DFT results

MoN4Ti3 (P-6m2) by PET-OMAD-S (machine-learned potential) → wavenumber of the lowest-lying optical phonon at the Brillouin zone centre (negative if imaginary) 254.3 cm⁻¹
Br6MnPt (R-3) by r²SCAN (remark: not the ground state) → wavenumber of the lowest-lying optical phonon at the Brillouin zone centre (negative if imaginary) 64.87 cm⁻¹
BiHfMg (P4/nmm) by r²SCAN → wavenumber of the lowest-lying optical phonon at the Brillouin zone centre (negative if imaginary) 67.78 cm⁻¹
Ag5Pd (P-62m) by PET-OMAD-S (machine-learned potential) → wavenumber of the lowest-lying optical phonon at the Brillouin zone centre (negative if imaginary) 79.26 cm⁻¹
lithium oxide (Pnma), -1.2% (001) biaxial strain by r²SCAN+D3(BJ)-ATM → wavenumber of the lowest-lying optical phonon at the Brillouin zone centre (negative if imaginary) 164.9 cm⁻¹, ⟨ε_∞⟩ 2.860, isotropically averaged refractive index n(λ → ∞) 1.691 [expt.: unstrained Li2O (Fm-3m): electronic permittivity = 2.68 (infrared reflectivity); unstrained Li2O (cubic, Fm-3m): refractive index = 1.644 (at 589 nm, 298 K)]
BeHg3SeTe3 (Pmm2) by PET-MAD-S 1.6+D3(BJ) (machine-learned potential) → wavenumber of the lowest-lying optical phonon at the Brillouin zone centre (negative if imaginary) 20.46 cm⁻¹
S4WZn (C2/c) by rVV10 → wavenumber of the lowest-lying optical phonon at the Brillouin zone centre (negative if imaginary) 21.44 cm⁻¹
LiNi2Sb (Fm-3m) by PBEsol → wavenumber of the lowest-lying optical phonon at the Brillouin zone centre (negative if imaginary) 147.9 cm⁻¹